Q: What does PET-OMAD-S (machine-learned potential) give for LuInN2 (space group I41/amd, no. 141)?
A: The absolute entropy at 298.15 K is 96.48 J/(mol K).

Q: What does DFT-PBEsol give for Lu2AsPO8 (space group I-4m2, no. 119)?
A: The absolute entropy at 298.15 K is 221.8 J/(mol K), the isotropically averaged refractive index n(λ → ∞) is 1.887 and the n_e − n_o is 0.119.

Task: estimate the PET-OMAD-S (machine-learned potential) result for 3R-AgAlO2.
Answer: absolute entropy at 298.15 K 72.08 J/(mol K)

Task: estimate the DFT-PBEsol result for RuIr2 (space group P-3m1).
Answer: absolute entropy at 298.15 K 99.75 J/(mol K)

Task: estimate the DFT-PBEsol result for WMo2Ta (space group P4/mmm, no. 123).
Answer: absolute entropy at 298.15 K 121.80 J/(mol K)

Task: estimate the DFT-PBEsol result for beta-TeO3 (external pressure of 4 GPa).
Answer: absolute entropy at 298.15 K 64.04 J/(mol K)
Measurements on TeO3 (R-3c) at ambient pressure find a standard entropy of 63.48 J/(mol K) (298 K).

Q: What does DFT-r2SCAN give for B2AsSb (space group R3m, no. 160)?
A: The absolute entropy at 298.15 K is 71.80 J/(mol K).

Q: What does PET-OMAD-S (machine-learned potential) give for BaAgSb (space group P-6m2, no. 187)?
A: The absolute entropy at 298.15 K is 145.65 J/(mol K).

Q: What does DFT-r2SCAN give for BaSr2Te3 (space group P-3m1)?
A: The absolute entropy at 298.15 K is 284.22 J/(mol K).

Q: What does DFT-r2SCAN give for MgPbSSe (space group R3m, no. 160)?
A: The absolute entropy at 298.15 K is 155.48 J/(mol K).

Q: What does PET-OMAD-S (machine-learned potential) give for AgCu2Pt (space group P-6m2, no. 187)?
A: The absolute entropy at 298.15 K is 151.68 J/(mol K).

Q: What does DFT-r2SCAN give for AuRhO2 (space group R-3m, no. 166)?
A: The absolute entropy at 298.15 K is 85.96 J/(mol K).

Task: estimate the DFT-PBEsol result for ZrTaN2 (space group P-3m1, no. 164).
Answer: absolute entropy at 298.15 K 81.72 J/(mol K)

Task: estimate the DFT-r2SCAN result for SrSe (space group P63/mmc, no. 194).
Answer: absolute entropy at 298.15 K 82.40 J/(mol K)

Task: estimate the PET-OMAD-S (machine-learned potential) result for hexagonal K3Bi (space group P63/mmc, no. 194).
Answer: absolute entropy at 298.15 K 213.96 J/(mol K)
Experiment gives K3Bi (P63/mmc) a standard entropy of 198 J/(mol K) (298 K).

Task: estimate the DFT-PBEsol result for Bi2O2Se (space group I4/mmm) (at 10 GPa).
Answer: absolute entropy at 298.15 K 151.90 J/(mol K)
As measured, Bi2O2Se (I4/mmm) has a standard entropy of 180 J/(mol K) (at 298 K, from decomposition pressures).

Task: estimate the PET-OMAD-S (machine-learned potential) result for HfAu2 (space group I4/mmm, no. 139).
Answer: absolute entropy at 298.15 K 134.07 J/(mol K)

Task: estimate the DFT-PBEsol result for In2GaN3 (space group P-3m1).
Answer: absolute entropy at 298.15 K 142.08 J/(mol K)

Q: What does PET-OMAD-S (machine-learned potential) give for WC-type NbN (external pressure of 2.5 GPa)?
A: The absolute entropy at 298.15 K is 30.38 J/(mol K).
In experiments on NbN (phase not stated) at ambient pressure, the standard entropy is 8.25 cal/(mol K) (298 K).

Q: What does DFT-PBEsol give for GeSi5 (space group P3m1)?
A: The absolute entropy at 298.15 K is 130.02 J/(mol K).

Q: What does DFT-PBEsol give for HfNbCN (space group P4/mmm)?
A: The absolute entropy at 298.15 K is 78.40 J/(mol K).

Q: What does PET-OMAD-S (machine-learned potential) give for MgMoN2 (space group P63/mmc)?
A: The absolute entropy at 298.15 K is 48.48 J/(mol K).

Q: What does PET-OMAD-S (machine-learned potential) give for trigonal BaSi2 (space group P-3m1, no. 164) (external pressure of 0.5 GPa)?
A: The absolute entropy at 298.15 K is 96.21 J/(mol K).

Task: estimate the DFT-r2SCAN result for CaMgTe2 (space group R-3m).
Answer: absolute entropy at 298.15 K 159.56 J/(mol K)

Task: estimate the DFT-PBEsol result for CaMg2Sb2 (space group P-3m1, no. 164) (external pressure of 8 GPa).
Answer: absolute entropy at 298.15 K 159.90 J/(mol K)

Q: What does PET-OMAD-S (machine-learned potential) give for TiSiC2 (space group R3m)?
A: The absolute entropy at 298.15 K is 50.80 J/(mol K).

Task: estimate the DFT-PBEsol result for C40 CrSi2.
Answer: absolute entropy at 298.15 K 52.14 J/(mol K)
As measured, it has a standard entropy of 58.6 J/(mol K) (298 K).

Task: estimate the PET-OMAD-S (machine-learned potential) result for HfZrCN (space group P4/mmm, no. 123).
Answer: absolute entropy at 298.15 K 76.72 J/(mol K)

Q: What does DFT-r2SCAN give for MoIr (space group P4/mmm, no. 123)?
A: The absolute entropy at 298.15 K is 67.52 J/(mol K).

Task: estimate the PET-OMAD-S (machine-learned potential) result for RuRhGa2 (space group P4/mmm, no. 123).
Answer: absolute entropy at 298.15 K 126.40 J/(mol K)

Q: What does PET-OMAD-S (machine-learned potential) give for ScInSe2 (space group R-3m, no. 166)?
A: The absolute entropy at 298.15 K is 168.72 J/(mol K).

Task: estimate the DFT-PBEsol result for TaV2N3 (space group R32, no. 155).
Answer: absolute entropy at 298.15 K 78.12 J/(mol K)